Calculations on ordered Ga0.3Al0.7 (space group C2/m) with r2SCAN yield an energy above hull of 61 meV/atom, a cohesive energy of 3.31 eV/atom, a states at Fermi level of 0.36 per eV per atom, an unenhanced Sommerfeld coefficient of 0.84 mJ/(mol K²) and a density of 4.07 g/cm³. With r2SCAN, we obtain for Al3Ge2NiY3 (space group P-62m) an isochoric heat capacity (50 K) of 47.7 J/(mol K), an isochoric heat capacity (100 K) of 131.4 J/(mol K), an isochoric heat capacity (200 K) of 192.6 J/(mol K), an isochoric heat capacity (298 K) of 209.7 J/(mol K), an isochoric heat capacity (600 K) of 220.5 J/(mol K) and an isochoric heat capacity (1000 K) of 223.2 J/(mol K). With r2SCAN, we obtain for Ag5Au6Ge (space group Immm) an energy above hull of 56 meV/atom, a cohesive energy of 3.24 eV/atom, a states at Fermi level of 0.30 per eV per atom, an unenhanced Sommerfeld coefficient of 8.5 mJ/(mol K²), a density of 14.24 g/cm³ and a formation energy with spin-orbit coupling of -0.009 eV/atom. Calculations on O2Ta (space group I4_1/a) with r2SCAN yield a vibrational entropy (50 K) of 3.6 J/(mol K), a vibrational entropy (100 K) of 14.1 J/(mol K), a vibrational entropy (200 K) of 37.8 J/(mol K), a vibrational entropy (298 K) of 58.5 J/(mol K), a vibrational entropy (600 K) of 103.2 J/(mol K) and a vibrational entropy (1000 K) of 139.8 J/(mol K). Calculations on HfIr6Y5 (space group Cmmm) with r2SCAN yield an energy above hull of 14 meV/atom, a cohesive energy of 6.69 eV/atom, a states at Fermi level of 0.34 per eV per atom, an unenhanced Sommerfeld coefficient of 9.7 mJ/(mol K²), a density of 12.61 g/cm³ and a formation energy with spin-orbit coupling of -0.860 eV/atom. Calculations on Hf4N (space group Pm-3m) with r2SCAN yield a lowest optical phonon at the zone centre (negative if imaginary) of 108.7 cm⁻¹, a mean linear thermal expansion coefficient at 300 K of 6.079 10⁻⁶/K, a mean Grüneisen parameter at 300 K of 1.337, a heat capacity at constant pressure at 300 K of 116.40 J/(mol K) and an entropy at 298.15 K of 174.50 J/(mol K). With r2SCAN, we obtain for Al4AuCoY2 (space group Amm2) an energy above hull of 74 meV/atom, a cohesive energy of 4.46 eV/atom, a states at Fermi level of 0.40 per eV per atom, an unenhanced Sommerfeld coefficient of 7.44 mJ/(mol K²), a density of 6.00 g/cm³ and a formation energy with spin-orbit coupling of -0.626 eV/atom. Calculations on SrBr2·H2O (space group Pnma) with r2SCAN yield an isochoric heat capacity (50 K) of 48.6 J/(mol K), an isochoric heat capacity (100 K) of 79.2 J/(mol K), an isochoric heat capacity (200 K) of 103.2 J/(mol K), an isochoric heat capacity (298 K) of 112.8 J/(mol K), an isochoric heat capacity (600 K) of 124.2 J/(mol K) and an isochoric heat capacity (1000 K) of 131.4 J/(mol K). In experiments on SrBr2·H2O (Pnma), the heat capacity is 28.9 cal/(mol K) for SrBr2(H2O)1 (277 to 370 K). With r2SCAN, we obtain for CuPtRhS4 (space group Imma) a vibrational entropy (50 K) of 12.6 J/(mol K), a vibrational entropy (100 K) of 46.2 J/(mol K), a vibrational entropy (200 K) of 119.0 J/(mol K), a vibrational entropy (298 K) of 176.4 J/(mol K), a vibrational entropy (600 K) of 290.5 J/(mol K) and a vibrational entropy (1000 K) of 377.3 J/(mol K). With r2SCAN, we obtain for InRu2Y5 (space group I4/mcm) an energy above hull of 2 meV/atom, a cohesive energy of 4.87 eV/atom, a states at Fermi level of 0.67 per eV per atom, an unenhanced Sommerfeld coefficient of 12.72 mJ/(mol K²) and a density of 6.19 g/cm³. With r2SCAN, we obtain for Cd2O7V2 (space group C2/m) a lowest optical phonon at the zone centre (negative if imaginary) of 83.16 cm⁻¹, a mean linear thermal expansion coefficient at 300 K of 3.584 10⁻⁶/K, a mean Grüneisen parameter at 300 K of 0.450, a heat capacity at constant pressure at 300 K of 208.3 J/(mol K) and an entropy at 298.15 K of 250.2 J/(mol K). As measured, Cd2O7V2 (C2/m) has a heat capacity of 223 J/(mol K) (320 K, differential scanning calorimetry). With r2SCAN, we obtain for Mg3O6Te (space group R3) a vibrational entropy (50 K) of 4 J/(mol K), a vibrational entropy (100 K) of 23 J/(mol K), a vibrational entropy (200 K) of 85 J/(mol K), a vibrational entropy (298 K) of 147 J/(mol K), a vibrational entropy (600 K) of 292 J/(mol K) and a vibrational entropy (1000 K) of 412 J/(mol K). With r2SCAN, harmonic, at constant volume, we obtain for Ru7Si8 (space group R3) a harmonic heat capacity at 298 K by r2SCAN of 324 J/(mol K). Calculations on Sc6GeSe2S3 (space group C2/m) with r2SCAN yield an energy above hull of 22 meV/atom, a cohesive energy of 5.34 eV/atom, a states at Fermi level of 0.44 per eV per atom, an unenhanced Sommerfeld coefficient of 12.4 mJ/(mol K²) and a density of 4.32 g/cm³. With r2SCAN, we obtain for Ag3Ba2Pt (space group Fmmm) an energy above hull of 32 meV/atom, a cohesive energy of 3.48 eV/atom, a states at Fermi level of 0.36 per eV per atom, an unenhanced Sommerfeld coefficient of 5.10 mJ/(mol K²), a density of 7.73 g/cm³ and a formation energy with spin-orbit coupling of -0.397 eV/atom. Calculations on CuNbRhRu (space group Pmmm) with r2SCAN yield an energy above hull of 57 meV/atom, a cohesive energy of 5.78 eV/atom, a states at Fermi level of 0.65 per eV per atom, an unenhanced Sommerfeld coefficient of 6.12 mJ/(mol K²) and a density of 10.67 g/cm³.